NiSc₂Ge [P2₁/m] / r2SCAN / magnitude of e²qQ/h at the Ge site: 25.9 MHz / highest zero-field quadrupole resonance frequency of the Ge nuclei: 4.25 MHz
CrEuH₅ [Pnma] / r2SCAN / magnitude of e²qQ/h at the Cr site: 7.45 MHz / highest zero-field quadrupole resonance frequency of the Cr nuclei: 3.91 MHz
GaNaO₂ [Pna2₁] / r2SCAN / magnitude of e²qQ/h at the Ga site: 4.38 MHz / highest zero-field quadrupole resonance frequency of the Ga nuclei: 2.30 MHz [experiment: quadrupole coupling = 5.84 MHz (for Ga, for ⁶⁹Ga, by solid-state NMR, on a powder)]
C14H16Cl2GaNP2S2 [P-1] / r²SCAN+rVV10 / magnitude of e²qQ/h at the Ga site: 9.53 MHz / highest zero-field quadrupole resonance frequency of the Ga nuclei: 5.46 MHz
ZrMnSb2 [C2/m] / r2SCAN / magnitude of e²qQ/h at the Mn site: 32.4 MHz / highest zero-field quadrupole resonance frequency of the Mn nuclei: 9.18 MHz
RuGaMnO₆ [P4₂nm] / r²SCAN+U / magnitude of e²qQ/h at the Ga site: 8.74 MHz / highest zero-field quadrupole resonance frequency of the Ga nuclei: 4.38 MHz / EFG tensor eigenvalue Vzz for Ru: 4.17 ×10²¹ V/m² / ruthenium electric field gradient (EFG) asymmetry parameter: 0.09 / magnitude of e²qQ/h at the Ru site: 46.4 MHz / highest zero-field quadrupole resonance frequency of the Ru nuclei: 13.9 MHz
TiHgRb₂S₄ [Fddd] / r²SCAN+rVV10 / magnitude of e²qQ/h at the Ti site: 8.33 MHz / highest zero-field quadrupole resonance frequency of the Ti nuclei: 1.74 MHz / EFG tensor eigenvalue Vzz for S: 9.22 ×10²¹ V/m² / sulfur electric field gradient (EFG) asymmetry parameter: 0.22 / magnitude of e²qQ/h at the S site: 15.5 MHz / highest zero-field quadrupole resonance frequency of the S nuclei: 7.80 MHz
NiScSb₂ [P4/nmm] / r2SCAN / magnitude of e²qQ/h at the Ni site: 5.45 MHz / highest zero-field quadrupole resonance frequency of the Ni nuclei: 2.73 MHz
ScHf4NbSi4 [P4/m] / r2SCAN / magnitude of e²qQ/h at the Hf site: 260 MHz / highest zero-field quadrupole resonance frequency of the Hf nuclei: 49.8 MHz / EFG tensor eigenvalue Vzz for Nb: 0.34 ×10²¹ V/m² / niobium electric field gradient (EFG) asymmetry parameter: 0.00 / magnitude of e²qQ/h at the Nb site: 2.61 MHz / highest zero-field quadrupole resonance frequency of the Nb nuclei: 0.434 MHz
MgZr [P-3m1] / r2SCAN / magnitude of e²qQ/h at the Zr site: 19.7 MHz / highest zero-field quadrupole resonance frequency of the Zr nuclei: 5.92 MHz
MgSr₃Ge₂O₈ [P3̄m1] / r2SCAN / magnitude of e²qQ/h at the Ge site: 34.8 MHz / highest zero-field quadrupole resonance frequency of the Ge nuclei: 5.80 MHz
Ir₃Ta₂Mg₂ [R3̄m] / r2SCAN / magnitude of e²qQ/h at the Ta site: 2034 MHz / highest zero-field quadrupole resonance frequency of the Ta nuclei: 436 MHz
VCa₂SrF₈ [P2/m] / r²SCAN+U / magnitude of e²qQ/h at the Ca site: 1.82 MHz / highest zero-field quadrupole resonance frequency of the Ca nuclei: 0.376 MHz / EFG tensor eigenvalue Vzz for V: -1.64 ×10²¹ V/m² / vanadium electric field gradient (EFG) asymmetry parameter: 0.26 / magnitude of e²qQ/h at the V site: 2.06 MHz / highest zero-field quadrupole resonance frequency of the V nuclei: 0.438 MHz
PbMgB₂O₆ [R3̄] / r2SCAN / magnitude of e²qQ/h at the O site: 5.17 MHz / highest zero-field quadrupole resonance frequency of the O nuclei: 1.42 MHz
Al₄CuCoY₂ [Amm2] / r2SCAN / magnitude of e²qQ/h at the Cu site: 17.4 MHz / highest zero-field quadrupole resonance frequency of the Cu nuclei: 8.83 MHz
Ga₂Ru₂La₂C [C2/m] / r2SCAN / magnitude of e²qQ/h at the Ru site: 9.82 MHz / highest zero-field quadrupole resonance frequency of the Ru nuclei: 2.91 MHz / EFG tensor eigenvalue Vzz for Ga: 6.49 ×10²¹ V/m² / gallium electric field gradient (EFG) asymmetry parameter: 0.99 / magnitude of e²qQ/h at the Ga site: 26.8 MHz / highest zero-field quadrupole resonance frequency of the Ga nuclei: 15.5 MHz
BaRbCl₃ [R3c] / r²SCAN+rVV10 / magnitude of e²qQ/h at the Ba site: 18.6 MHz / highest zero-field quadrupole resonance frequency of the Ba nuclei: 9.32 MHz / EFG tensor eigenvalue Vzz for Cl: 1.40 ×10²¹ V/m² / chlorine electric field gradient (EFG) asymmetry parameter: 0.04 / magnitude of e²qQ/h at the Cl site: 2.76 MHz / highest zero-field quadrupole resonance frequency of the Cl nuclei: 1.38 MHz
NaLiAg2Cl4 [Pmn21] / r²SCAN+rVV10 / magnitude of e²qQ/h at the Li site: 0.061 MHz / highest zero-field quadrupole resonance frequency of the Li nuclei: 0.031 MHz / EFG tensor eigenvalue Vzz for Ag: -0.97 ×10²¹ V/m² / silver electric field gradient (EFG) asymmetry parameter: 0.00
ULiI₄Br₂ [C2/m] / r²SCAN+rVV10 / magnitude of e²qQ/h at the I site: 268 MHz / highest zero-field quadrupole resonance frequency of the I nuclei: 74.4 MHz / EFG tensor eigenvalue Vzz for Br: -8.01 ×10²¹ V/m² / bromine electric field gradient (EFG) asymmetry parameter: 0.93 / magnitude of e²qQ/h at the Br site: 59.8 MHz / highest zero-field quadrupole resonance frequency of the Br nuclei: 33.9 MHz
AlNi₄Hf₂Si₃ [P4̄m2] / r2SCAN / magnitude of e²qQ/h at the Al site: 3.82 MHz / highest zero-field quadrupole resonance frequency of the Al nuclei: 1.15 MHz
MnFe3Al [P21/c] / r2SCAN / magnitude of e²qQ/h at the Al site: 3.26 MHz / highest zero-field quadrupole resonance frequency of the Al nuclei: 0.946 MHz
Hf2TaSi2 [P4/mbm] / r2SCAN / magnitude of e²qQ/h at the Ta site: 247 MHz / highest zero-field quadrupole resonance frequency of the Ta nuclei: 52.8 MHz / EFG tensor eigenvalue Vzz for Si: 1.83 ×10²¹ V/m² / silicon electric field gradient (EFG) asymmetry parameter: 0.47
ZnNi₂Ge₂ [P3̄m1] / r2SCAN / magnitude of e²qQ/h at the Zn site: 24.8 MHz / highest zero-field quadrupole resonance frequency of the Zn nuclei: 7.43 MHz / EFG tensor eigenvalue Vzz for Ge: -11.4 ×10²¹ V/m² / germanium electric field gradient (EFG) asymmetry parameter: 0.00 / magnitude of e²qQ/h at the Ge site: 53.9 MHz / highest zero-field quadrupole resonance frequency of the Ge nuclei: 8.99 MHz
GaCo₂Mg [P4/mmm] / r2SCAN / magnitude of e²qQ/h at the Co site: 15.5 MHz / highest zero-field quadrupole resonance frequency of the Co nuclei: 3.07 MHz / EFG tensor eigenvalue Vzz for Ga: 1.62 ×10²¹ V/m² / gallium electric field gradient (EFG) asymmetry parameter: 0.82 / magnitude of e²qQ/h at the Ga site: 6.69 MHz / highest zero-field quadrupole resonance frequency of the Ga nuclei: 3.70 MHz
Pt3Sb2S2 [I213] / r2SCAN / magnitude of e²qQ/h at the S site: 5.53 MHz / highest zero-field quadrupole resonance frequency of the S nuclei: 2.76 MHz
ZnLaCa₂ [P4mm] / r2SCAN / magnitude of e²qQ/h at the Zn site: 0.633 MHz / highest zero-field quadrupole resonance frequency of the Zn nuclei: 0.190 MHz
SnNiCuS₄ [Imma] / r2SCAN / magnitude of e²qQ/h at the Ni site: 1.65 MHz / highest zero-field quadrupole resonance frequency of the Ni nuclei: 0.872 MHz / EFG tensor eigenvalue Vzz for Sn: -4.79 ×10²¹ V/m² / tin electric field gradient (EFG) asymmetry parameter: 0.05
RuV₃Hf₂ [R3̄m] / r2SCAN / magnitude of e²qQ/h at the V site: 0.721 MHz / highest zero-field quadrupole resonance frequency of the V nuclei: 0.143 MHz / EFG tensor eigenvalue Vzz for Ru: 6.41 ×10²¹ V/m² / ruthenium electric field gradient (EFG) asymmetry parameter: 0.00 / magnitude of e²qQ/h at the Ru site: 71.3 MHz / highest zero-field quadrupole resonance frequency of the Ru nuclei: 21.4 MHz
Mo₂Nb₃Ta₂ [C2/m] / r2SCAN / magnitude of e²qQ/h at the Mo site: 0.746 MHz / highest zero-field quadrupole resonance frequency of the Mo nuclei: 0.210 MHz
Co₄Ni₃YO₁₂ [Im3̄] / r²SCAN+U / magnitude of e²qQ/h at the O site: 6.94 MHz / highest zero-field quadrupole resonance frequency of the O nuclei: 2.08 MHz
AlGa₅Sc₄ [P4/m] / r2SCAN / magnitude of e²qQ/h at the Al site: 0.181 MHz / highest zero-field quadrupole resonance frequency of the Al nuclei: 0.054 MHz
MgScY₂N [P4/mmm] / r2SCAN / magnitude of e²qQ/h at the N site: 0.737 MHz / highest zero-field quadrupole resonance frequency of the N nuclei: 0.553 MHz